{"formula": "Sr4CaO5", "sg": "I4/m", "xc": "r2SCAN", "electronic band gap at the r2SCAN level without SOC [eV]": 3.87}
{"formula": "BaIrO₅Zn", "sg": "C2/c, monoclinic", "xc": "r2SCAN", "oxygen 2p occupation number per atom": 5.0, "occupied O 2p band center relative to the valence band maximum [eV]": -3.07}
{"formula": "B₃H₁₂KSr", "sg": "Pna2₁, orthorhombic", "xc": "r2SCAN", "B/G ratio": 1.79, "longitudinal elastic wave velocity (v_l) [km s⁻¹]": 4.03, "shear-wave speed c_s [km s⁻¹]": 2.28, "average sound velocity [km s⁻¹]": 2.54, "θ_D [K]": 341, "minimal lattice thermal conductivity (k_min) [W/(m K)]": 0.98}
{"formula": "copper(II) metavanadate", "sg": "P1̄, triclinic", "measured": "ordered moment 0.7 μB (triclinic, for Cu, 0 K, powder neutron diffraction with NMR extrapolation)", "xc": "r2SCAN+U", "remark": "the magnetic order is undecided", "largest atomic magnetic moment [μB]": 0.71, "saturation magnetization [T]": 0.11, "energetic preference for ferromagnetism over the lowest-lying alternative ordering [meV per magnetic atom]": 0.0}